## La8BiSb5 [I-4]
r2SCAN+rVV10 results
remark: metallic, and in good metals electrons carry most of the heat
K/μ: 1.83
longitudinal wave speed c_L: 3.63 km s⁻¹
transverse acoustic velocity: 2.04 km s⁻¹
Debye velocity: 2.27 km s⁻¹
Debye temperature (Θ_D): 211 K
glass limit of κ_lat: 0.42 W/m·K

## NiAl [I41/amd], Cu substituting for Ni, 1 in 18
hybrid DFT (HSE06) results
density of states within about 0.4 eV of the Fermi energy: 0.167 states/eV per atom

## BiRhSe [P2_13, No. 198], As replacing Se (AsSe)
hybrid DFT (HSE06) results
transition level ε(0/1-) measured from the VBM: 0.00 eV
transition level ε(0/1-) measured down from the CBM: 0.70 eV

## Sr2Mn2O5 [Pbam, No. 55]
hybrid DFT (HSE06) results
maximum absolute local magnetic moment on Mn (atomic-sphere integration): 3.19 μ_B
expt.: ordered moment = 3.44 μB (for Mn, 20 K, neutron powder diffraction)

## Ca7Ni4Sn13 [P4/m, No. 83], (131) slab, terminated by Ni over Ni and Sn
DFT (r2SCAN) results
Ni surface-atom displacement along the outward normal, referenced to the slab center: -0.57 Å

## TlMnFeCl6 [P312, No. 149]
r2SCAN+U+rVV10 shifted to the HSE06 gap results
ordinary index n_o at 589 nm (E ⊥ c): 2.24
n (E ∥ c, λ = 589 nm): 2.20

## Sr2ZnSnS5 [Cmc2_1, No. 36]
DFT (r2SCAN) results
high-frequency dielectric constant ε_∞: 5.88
ionic contribution to the dielectric constant: 11.4
refractive index n: 2.42
birefringence: 0.097
normal-incidence reflectance below the band gap: 0.173
electronic polarizability: 31.0 Å³ per formula unit

## MgBe2P2 [P-3m1, No. 164], holes
HSE06 with spin–orbit coupling results
peak relaxation-time-normalized power factor at 300 K: 7.8 ×10¹⁰ W/(m K² s)
peak relaxation-time-normalized power factor at 600 K: 23 ×10¹⁰ W/(m K² s)
peak relaxation-time-normalized power factor at 900 K: 49 ×10¹⁰ W/(m K² s)

## R-3m AgInO2(01-12) on F-43m SiC(110)
r2SCAN+rVV10 results
work of separation: 2.48 J/m^2
shortest distance across the interface: 1.65 Å
interface dipole: -0.849 eV

## TaCu3Po4 [P-43m, No. 215], temperature: 600, bands: hse06, carriers: electrons, doping: 19
phonons at Γ and the response to a field (r2SCAN) results
static dielectric constant used in AMSET: 10.5
effective polar optical phonon energy: 9 meV

## C10H10Br6IN2P [C2/m, No. 12], under an applied pressure of 2 GPa
HSE06+D3 results
longest Br–neighbour distance in the first coordination sphere: 2.351 Å
relative volume variation: -13.09 %

## Ba4OF6 [P6_3mc, No. 186]
hybrid DFT (HSE06) results
calculated E_gap: 5.27 eV

## BaSr7Mo8O24 [P2]
hybrid DFT (HSE06) results
calculated E_gap: 1.13 eV

## ordered InP0.5Sb0.5 [Pmn2_1, No. 31]
DFT (PBEsol) results
frequency of the lowest Γ-point optical mode (negative values denote imaginary frequencies): 24.52 cm^-1
average lattice thermal conductivity at 300 K: 8.299 W/m·K
directionally averaged lattice thermal conductivity at 300 K without isotope scattering: 8.323 W/m·K

## LaSnO [P4/nmm, No. 129]
r2SCAN+rVV10 results
cell volume per atom: 23.1 Å³ per atom

## pentavanadium octasulfide (V5S8) [C2/m, No. 12], F replacing S (F_S) (site 2 of 3), site fraction 1/16
DFT (r2SCAN) results
substitution energy E_sub: -3.12 eV